First-principles data

| compound | symmetry | system | method | total EPC strength λ | 300 K electron mean free path [nm] | experimental value |
|---|---|---|---|---|---|---|
| LaZn4In | Cmmm | on the lattice of LaCu4In | DFT (r2SCAN) | 0.244 | 14.91 | - |
| Mg2Pt | C2/c | - | DFT (r2SCAN) | 0.251 | 17.31 | - |
| cubic intermetallic LiMgCuSn | F-43m | lattice fixed to that of LiMgPtSn | DFT (r2SCAN) | 0.230 | 19.46 | - |
| cubic intermetallic W3V | Fm-3m | - | DFT (r2SCAN) | 0.186 | 22.85 | - |
| cubic intermetallic PtNi3Al4 | Im-3m | - | DFT (r2SCAN) | 0.387 | 12.54 | - |
| orthorhombic intermetallic V3Ru | Cmcm | lattice fixed to that of Ti3Ru | DFT (r2SCAN) | 0.328 | 7.037 | - |
| NbZrTa2N4 | Pmm2 | on the lattice of HfZrTa2N4 | DFT-PBEsol | 0.366 | 6.627 | - |
| orthorhombic ruthenium diboride | Pmmn | biaxial ε∥ = +1%, (010) plane | DFT (r2SCAN) | 0.419 | 7.792 | unstrained RuB2 (Pmmn): electron–phonon coupling constant = 0.37 (polycrystal, by McMillan's formula, McMillan formula) |
| orthorhombic intermetallic LaYSn2 | Amm2 | - | DFT (r2SCAN) | 0.439 | 5.004 | - |
| trigonal intermetallic CoCuIn3 | P3m1 | biaxial ε∥ = +3%, (11-20) plane | DFT-PBEsol | 0.179 | 13.70 | - |